Simulation summary

Task: estimate the r²SCAN+rVV10 result for Na7O2I3 (space group Cmmm).
Answer: hole density of states mass 6.8 m_e, effective density of valence states at 300 K 4.5e+20 per cm³ and distance to the next valence band 0.00 eV

Task: estimate the r²SCAN+rVV10 result for PdIrSe6 (space group P-1).
Answer: bulk modulus 43 GPa

Q: What does LDA give for NiCu (space group I41/amd)?
A: The density of states within about 0.2 eV of the Fermi level is 1.389 states/eV per atom and the mean Fermi velocity is 1.667 10⁵ m/s.

Task: estimate the r²SCAN+rVV10 result for CsBeSi3P5 (space group C2/c).
Answer: bulk modulus 58 GPa

Task: estimate the r²SCAN result for RhIrGaAl (space group F-43m).
Answer: shear modulus 86.0 GPa, Young's modulus 230 GPa, Poisson ratio 0.34, density 12.1 g/cm³, hydrostatic bulk modulus 233 GPa and universal anisotropy index 0.60

Task: estimate the r²SCAN result for MgGa2O4 (magnesium gallate) (space group R3m).
Answer: volume 10.2 Å³/atom

Task: estimate the r²SCAN result for Y4Mg3Au (space group P4/mmm).
Answer: states at Fermi level with spin-orbit coupling 0.71 per eV per atom

Task: estimate the r²SCAN result for Cr2S3 (chromium(III) sulfide) (space group R-3c).
Answer: electron mass (in the ab plane) 2.9 m_e and electron mass (along c) 1.1 m_e

Task: estimate the r²SCAN+rVV10 result for melt-quenched amorphous Sn–Si–Sb–Te (8 at.% Sn, 29 at.% Si, 9 at.% Sb and 54 at.% Te) (remark: a learned potential made the glass).
Answer: density 4.798 g/cm³, Young's modulus 21.636 GPa, mean coordination 2.817, mean bond length 2.637 Å and formation energy 0.004 eV/atom

Q: What does r²SCAN+rVV10 give for Hf2S(10-12) (P6_3/mmc) on SrTe(100) (Fm-3m)?
A: The shortest distance across is 3.02 Å and the interface dipole is 1.48 eV.

Q: What does r²SCAN+rVV10 with HSE06 band edges give for the Sr3Sn2O7(100) (Cmcm)/BaCu2O2(001) (I4_1/amd) interface?
A: The valence offset (film less substrate) is -1.93 eV and the conduction offset (film less substrate) is -0.38 eV.

Task: estimate the r²SCAN result for GdZnAsO (space group P4/nmm).
Answer: calculated least direct gap 1.36 eV

Task: estimate the HSE06+D3(BJ) result for monoclinic carbon tetrabromide (under an applied pressure of 6 GPa).
Answer: volume 22.1 Å³/atom
In the lab, CBr4 (C2/c) at ambient pressure shows a volume of 31.88 Å³/atom (diffraction).

Q: What does r²SCAN+rVV10 give for the (001) surface of Rb2SiS3 (space group C2/m)?
A: The surface energy is 0.29 J/m2.

Q: What does PBEsol give for K2CaMgP2 (space group P-4m2)?
A: The volume is 27.3 Å³/atom.

Q: What does PBEsol give for Mg4TiAg (space group P4/mmm)?
A: The lowest optical phonon at the zone centre (negative if imaginary) is 84.04 cm⁻¹.

Q: What does r²SCAN shifted to the HSE06 gap give for Cs3(B12H12)Br (space group R-3m)?
A: The refractive index at long wavelengths is 1.76, the electronic permittivity is 3.09, the refractive index at 589 nm is 1.78, the birefringence at long wavelengths is 0.004, the birefringence at 589 nm is 0.004 and the Abbe number is 42.

Task: estimate the r²SCAN+rVV10 result for TbIr4B4 (space group P4_2/n) (remark: 4f moments left out).
Answer: net magnetic moment 0.00 μB/atom

Q: What does HSE06 give for a (010)-oriented surface of C16H12CdN10S2 (space group P-1) (top layer H, then H and C, from the bulk band edges)?
A: The surface ionization energy is 5.90 eV.

Q: What does HSE06 give for H8Ni3P2O12 (space group P2_1/c)?
A: The formation energy is -1.58 eV/atom.

Task: estimate the PBEsol result for TiAgAu (space group I4mm).
Answer: elastic constant C33 258.0 GPa, elastic constant C44 78.60 GPa and largest spin moment on one atom 0.302 μB

Q: What does r²SCAN give for NaMgPO4 (sodium magnesium phosphate) (space group Pnma)?
A: The quadrupole coupling size (Mg) is 7.16 MHz, the highest NQR line (Mg) is 2.04 MHz, the field gradient Vzz (P) is -0.95 ×10²¹ V/m² and the field gradient's asymmetry (P) is 0.53.

Task: estimate the r²SCAN+rVV10 result for CsEuS2 (space group P6_3/mmc).
Answer: elastic constant (C11) 66.3 GPa, elastic constant (C12) 24.6 GPa, elastic constant (C13) 25.6 GPa, elastic constant (C33) 73.4 GPa and elastic constant (C44) 21.5 GPa

Task: estimate the r²SCAN+rVV10 result for PtIn2(111) (Fm-3m) on LaNi2(111) (Fd-3m).
Answer: work of separation 2.13 J/m², shortest distance across 2.50 Å and contact potential 1.02 eV

Task: estimate the r²SCAN+U result for Zn2NiSbO6 (space group P21/m).
Answer: sizes of spin moments (with spin-orbit coupling, Ni) 1.16 μB

Q: What does r²SCAN+rVV10 give for Ca2MgTe3 (space group R-3m)?
A: The shear modulus is 27 GPa and the Young's modulus is 67 GPa.

Task: estimate the r²SCAN result for La2Ni3SnGe4 (space group P-4m2).
Answer: unscreened plasma energy of free electrons 3.73 eV, least unscreened plasma energy over polarisations 2.04 eV, lowest plasmon 15.21 eV, sunlight absorbed by an opaque piece 45 %, daylight through a 10 nm film 25 % and width of hyperbolic range 0.00 eV

Task: estimate the r²SCAN+rVV10 with HSE06 band edges result for a N_Se center in MoSeS (molybdenum sulfide selenide) (space group P-3m1) (in the growth environment that most promotes this defect).
Answer: formation energy with Fermi level in mid gap 0.91 eV

Task: estimate the r²SCAN+U result for PbFeO(BO3) (space group Pnma).
Answer: shear modulus 37.1 GPa, Young's modulus 95.0 GPa, Poisson ratio 0.28, density 6.31 g/cm³, hydrostatic bulk modulus 59.6 GPa and universal anisotropy index 5.0

Q: What does r²SCAN give for SrSnO3 (space group Cmcm)?
A: The formation energy is -2.41 eV/atom.

Q: What does r²SCAN, against HSE06's band edges give for a Na_Mg center in ordered Mg0.5Cd0.5S (space group P-4m2)?
A: The defect's acceptor level, above the valence-band top is 0.85 eV and the defect's deepest level, from the nearer band edge is 0.85 eV.

Q: What does HSE06 with spin–orbit coupling give for n-type carriers in SiP2O7 (silicon pyrophosphate) (space group P6_3/m)?
A: The highest power factor over relaxation time (300 K) is 3.1 ×10¹⁰ W/(m K² s), the highest power factor over relaxation time (600 K) is 8.3 ×10¹⁰ W/(m K² s) and the highest power factor over relaxation time (900 K) is 16 ×10¹⁰ W/(m K² s).